First-principles data

Crystal & Symmetry & System & observed & Method & Remark & Result \\
\hline
rhombohedral NiSr$_4$O$_6$ & R-3c & at a temperature of 600 K & - & r2SCAN+U & - & lattice thermal conductivity κ$_L$ in the a direction 2.2 W/mK; lattice thermal conductivity along [010] 2.2 W/mK; κ$_{lat}$ (c axis) 2.6 W/mK \\
monoclinic KNd2NbO6 & C2/m & T = 300 K & - & DFT-r2SCAN & - & lattice thermal conductivity κ$_L$ in the a direction 4.1 W/mK; lattice thermal conductivity along [010] 5.0 W/mK; κ$_{lat}$ (c axis) 3.5 W/mK \\
orthorhombic NiK$_2$As$_2$ & Cmcm & at a temperature of 300 K & - & r2SCAN+rVV10 & - & lattice thermal conductivity κ$_L$ in the a direction 0.93 W/mK; lattice thermal conductivity along [010] 0.94 W/mK; κ$_{lat}$ (c axis) 1.5 W/mK \\
BaMoSbO6 & P312 & at 300 K & - & r2SCAN+U & - & lattice thermal conductivity κ$_L$ in the a direction 4.0 W/mK; lattice thermal conductivity along [010] 4.0 W/mK; κ$_{lat}$ (c axis) 2.0 W/mK \\
rhombohedral Pd$_3$Sr$_2$O$_8$ & R-3m & at a temperature of 300 K & - & DFT-r2SCAN & - & lattice thermal conductivity κ$_L$ in the a direction 21 W/mK; lattice thermal conductivity along [010] 21 W/mK; κ$_{lat}$ (c axis) 15 W/mK \\
orthorhombic FeMnLiO$_4$ & Imma & at a temperature of 300 K & - & r2SCAN+U & - & lattice thermal conductivity κ$_L$ in the a direction 22 W/mK; lattice thermal conductivity along [010] 18 W/mK; κ$_{lat}$ (c axis) 19 W/mK \\
tetragonal GaPtO$_4$ & I4$_1$md & at a temperature of 600 K & - & DFT-r2SCAN & - & lattice thermal conductivity (k$_L$) 10 W/mK; isotopically pure κ$_{ph}$ 10 W/mK; κ$_{lat}$ (grain size 100 nm) 7.1 W/mK; phonon thermal diffusivity 2.8 mm²/s; ρc_v 3.62 MJ/(m³ K); heat-capacity-weighted anharmonic phonon linewidth as a percentage of frequency 1.9 \\
wolframite-type MoMnO$_4$ & P2/c & at a temperature of 300 K & - & r2SCAN+U & - & lattice thermal conductivity (k$_L$) 4.8 W/mK; isotopically pure κ$_{ph}$ 4.8 W/mK; κ$_{lat}$ (grain size 100 nm) 3.9 W/mK; phonon thermal diffusivity 1.7 mm²/s; ρc_v 2.73 MJ/(m³ K); heat-capacity-weighted anharmonic phonon linewidth as a percentage of frequency 2.4 \\
wakefieldite (VCeO$_4$) & - & at a temperature of 600 K & - & r2SCAN+U & - & lattice thermal conductivity (k$_L$) 4.0 W/mK; isotopically pure κ$_{ph}$ 4.0 W/mK; κ$_{lat}$ (grain size 100 nm) 3.2 W/mK; phonon thermal diffusivity 1.5 mm²/s; ρc_v 2.56 MJ/(m³ K); heat-capacity-weighted anharmonic phonon linewidth as a percentage of frequency 4.0 \\
trigonal Ba$_3$Si$_6$O$_9$N$_4$ & P3 & at a temperature of 300 K & - & DFT-r2SCAN & - & lattice thermal conductivity κ$_L$ in the a direction 3.7 W/mK; lattice thermal conductivity along [010] 3.7 W/mK; κ$_{lat}$ (c axis) 2.6 W/mK \\
PbTi2O5 & Pmmn & at 300 K & - & DFT-r2SCAN & - & lattice thermal conductivity (k$_L$) 2.8 W/mK; isotopically pure κ$_{ph}$ 2.8 W/mK; κ$_{lat}$ (grain size 100 nm) 2.5 W/mK; phonon thermal diffusivity 1.2 mm²/s; ρc_v 2.32 MJ/(m³ K); heat-capacity-weighted anharmonic phonon linewidth as a percentage of frequency 3.9 \\
monoclinic CaO$_2$ & C2/c & at a temperature of 300 K & - & DFT-r2SCAN & - & lattice thermal conductivity (k$_L$) 13 W/mK; isotopically pure κ$_{ph}$ 14 W/mK; κ$_{lat}$ (grain size 100 nm) 10 W/mK; phonon thermal diffusivity 5.0 mm²/s; ρc_v 2.68 MJ/(m³ K); heat-capacity-weighted anharmonic phonon linewidth as a percentage of frequency 1.2 \\
orthorhombic ZrGe$_2$ & Cmcm & at a temperature of 600 K & - & DFT-r2SCAN & metallic, and in good metals electrons carry most of the heat; by r2SCAN, their part is 27 W/(m K) at 300 K; the lattice part leaves out scattering by electrons, so may be too high & lattice thermal conductivity κ$_L$ in the a direction 8.2 W/mK; lattice thermal conductivity along [010] 3.3 W/mK; κ$_{lat}$ (c axis) 9.2 W/mK \\
tetragonal Y$_2$BaF$_8$ & P4/mmm & at a temperature of 300 K & Y2BaF8 (monoclinic, C2/m): thermal conductivity 3.5 W/(m K) (300 K) & DFT-r2SCAN & - & lattice thermal conductivity (k$_L$) 4.5 W/mK; isotopically pure κ$_{ph}$ 4.5 W/mK; κ$_{lat}$ (grain size 100 nm) 3.3 W/mK; phonon thermal diffusivity 2.1 mm²/s; ρc_v 2.18 MJ/(m³ K); heat-capacity-weighted anharmonic phonon linewidth as a percentage of frequency 4.2 \\
orthorhombic SmPS & Pnma & at a temperature of 600 K & - & DFT-r2SCAN & - & lattice thermal conductivity (k$_L$) 3.0 W/mK; isotopically pure κ$_{ph}$ 3.0 W/mK; κ$_{lat}$ (grain size 100 nm) 2.4 W/mK; phonon thermal diffusivity 1.6 mm²/s; ρc_v 1.91 MJ/(m³ K); heat-capacity-weighted anharmonic phonon linewidth as a percentage of frequency 2.1 \\
Na2PdF4 & P21/c & at 300 K & - & DFT-r2SCAN & - & lattice thermal conductivity κ$_L$ in the a direction 2.1 W/mK; lattice thermal conductivity along [010] 3.3 W/mK; κ$_{lat}$ (c axis) 2.0 W/mK \\
fluorite-type SrCl$_2$ & Fm-3m & at a temperature of 300 K & thermal conductivity 2.3 W/(m K) (300 K) & r2SCAN+rVV10 & - & lattice thermal conductivity (k$_L$) 3.4 W/mK; isotopically pure κ$_{ph}$ 3.4 W/mK; κ$_{lat}$ (grain size 100 nm) 2.7 W/mK; phonon thermal diffusivity 2.4 mm²/s; ρc_v 1.42 MJ/(m³ K); heat-capacity-weighted anharmonic phonon linewidth as a percentage of frequency 4.2 \\
tetragonal MnCuTeO$_6$ & P4$_2$nm & at a temperature of 600 K & - & r2SCAN+U & - & lattice thermal conductivity (k$_L$) 4.8 W/mK; isotopically pure κ$_{ph}$ 4.8 W/mK; κ$_{lat}$ (grain size 100 nm) 4.0 W/mK; phonon thermal diffusivity 1.3 mm²/s; ρc_v 3.68 MJ/(m³ K); heat-capacity-weighted anharmonic phonon linewidth as a percentage of frequency 3.1 \\
monoclinic MoK$_2$O$_2$S$_2$ & C2/c & at a temperature of 300 K & - & r2SCAN+rVV10 & - & lattice thermal conductivity κ$_L$ in the a direction 1.1 W/mK; lattice thermal conductivity along [010] 1.0 W/mK; κ$_{lat}$ (c axis) 1.0 W/mK \\
triclinic NiGaB$_2$O$_6$ & P-1 & at a temperature of 300 K & - & r2SCAN+U & - & lattice thermal conductivity (k$_L$) 14 W/mK; isotopically pure κ$_{ph}$ 14 W/mK; κ$_{lat}$ (grain size 100 nm) 9.2 W/mK; phonon thermal diffusivity 4.5 mm²/s; ρc_v 2.98 MJ/(m³ K); heat-capacity-weighted anharmonic phonon linewidth as a percentage of frequency 1.2 \\
Mg8Mn3O11 & R-3m & at 300 K & - & r2SCAN+U & - & lattice thermal conductivity (k$_L$) 12 W/mK; isotopically pure κ$_{ph}$ 13 W/mK; κ$_{lat}$ (grain size 100 nm) 9.6 W/mK; phonon thermal diffusivity 3.7 mm²/s; ρc_v 3.29 MJ/(m³ K); heat-capacity-weighted anharmonic phonon linewidth as a percentage of frequency 1.5 \\
cubic AlRhFeTi & F-43m & at a temperature of 600 K & - & DFT-r2SCAN & - & lattice thermal conductivity (k$_L$) 17 W/mK; isotopically pure κ$_{ph}$ 18 W/mK; κ$_{lat}$ (grain size 100 nm) 13 W/mK; phonon thermal diffusivity 5.6 mm²/s; ρc_v 3.08 MJ/(m³ K); heat-capacity-weighted anharmonic phonon linewidth as a percentage of frequency 0.51 \\
La2MgO2Se2 & P-4m2 & at 600 K & - & DFT-r2SCAN & - & lattice thermal conductivity (k$_L$) 3.4 W/mK; isotopically pure κ$_{ph}$ 3.4 W/mK; κ$_{lat}$ (grain size 100 nm) 2.8 W/mK; phonon thermal diffusivity 1.8 mm²/s; ρc_v 1.84 MJ/(m³ K); heat-capacity-weighted anharmonic phonon linewidth as a percentage of frequency 3.2 \\
cubic HfB$_{12}$ & Fm-3m & at a temperature of 600 K & - & DFT-r2SCAN & metallic, and in good metals electrons carry most of the heat; by r2SCAN, their part is 25 W/(m K) at 300 K; the lattice part leaves out scattering by electrons, so may be too high & lattice thermal conductivity (k$_L$) 5.7 W/mK; isotopically pure κ$_{ph}$ 5.9 W/mK; κ$_{lat}$ (grain size 100 nm) 5.5 W/mK; phonon thermal diffusivity 1.3 mm²/s; ρc_v 4.34 MJ/(m³ K); heat-capacity-weighted anharmonic phonon linewidth as a percentage of frequency 6.2 \\
tetragonal AlAgGeO$_4$ & I-4 & at a temperature of 300 K & - & DFT-r2SCAN & - & lattice thermal conductivity (k$_L$) 3.0 W/mK; isotopically pure κ$_{ph}$ 3.0 W/mK; κ$_{lat}$ (grain size 100 nm) 2.2 W/mK; phonon thermal diffusivity 1.4 mm²/s; ρc_v 2.10 MJ/(m³ K); heat-capacity-weighted anharmonic phonon linewidth as a percentage of frequency 3.1 \\
orthorhombic Ba$_4$TeSe$_3$ & Pmmm & at a temperature of 300 K & - & r2SCAN+rVV10 & - & lattice thermal conductivity κ$_L$ in the a direction 4.7 W/mK; lattice thermal conductivity along [010] 4.8 W/mK; κ$_{lat}$ (c axis) 4.5 W/mK \\
tetragonal Ca$_2$OTe & P4/nmm & at a temperature of 300 K & - & DFT-r2SCAN & - & lattice thermal conductivity (k$_L$) 5.1 W/mK; isotopically pure κ$_{ph}$ 5.2 W/mK; κ$_{lat}$ (grain size 100 nm) 3.9 W/mK; phonon thermal diffusivity 3.1 mm²/s; ρc_v 1.64 MJ/(m³ K); heat-capacity-weighted anharmonic phonon linewidth as a percentage of frequency 2.2 \\
rhombohedral Ni$_2$Ra$_2$RbF$_9$ & R3m & at a temperature of 300 K & - & r2SCAN+U & - & lattice thermal conductivity (k$_L$) 1.3 W/mK; isotopically pure κ$_{ph}$ 1.3 W/mK; κ$_{lat}$ (grain size 100 nm) 1.1 W/mK; phonon thermal diffusivity 0.54 mm²/s; ρc_v 2.46 MJ/(m³ K); heat-capacity-weighted anharmonic phonon linewidth as a percentage of frequency 4.3 \\
In2Se2S & C2/m & at 300 K & - & r2SCAN+rVV10 & - & lattice thermal conductivity κ$_L$ in the a direction 0.68 W/mK; lattice thermal conductivity along [010] 3.8 W/mK; κ$_{lat}$ (c axis) 2.6 W/mK \\
tetragonal RhCoNiO$_4$ & P4$_1$22 & at a temperature of 300 K & - & r2SCAN+U & - & lattice thermal conductivity (k$_L$) 18 W/mK; isotopically pure κ$_{ph}$ 18 W/mK; κ$_{lat}$ (grain size 100 nm) 8.7 W/mK; phonon thermal diffusivity 5.9 mm²/s; ρc_v 3.02 MJ/(m³ K); heat-capacity-weighted anharmonic phonon linewidth as a percentage of frequency 0.92 \\
orthorhombic GaSrAs & Pnma & at a temperature of 300 K & - & r2SCAN+rVV10 & metallic, and in good metals electrons carry most of the heat; the lattice part leaves out scattering by electrons, so may be too high & lattice thermal conductivity κ$_L$ in the a direction 2.8 W/mK; lattice thermal conductivity along [010] 4.2 W/mK; κ$_{lat}$ (c axis) 2.4 W/mK \\
HfGeTe4 & Cmc21 & at 300 K & - & r2SCAN+rVV10 & - & lattice thermal conductivity (k$_L$) 3.3 W/mK; isotopically pure κ$_{ph}$ 3.3 W/mK; κ$_{lat}$ (grain size 100 nm) 2.0 W/mK; phonon thermal diffusivity 2.4 mm²/s; ρc_v 1.35 MJ/(m³ K); heat-capacity-weighted anharmonic phonon linewidth as a percentage of frequency 1.2 \\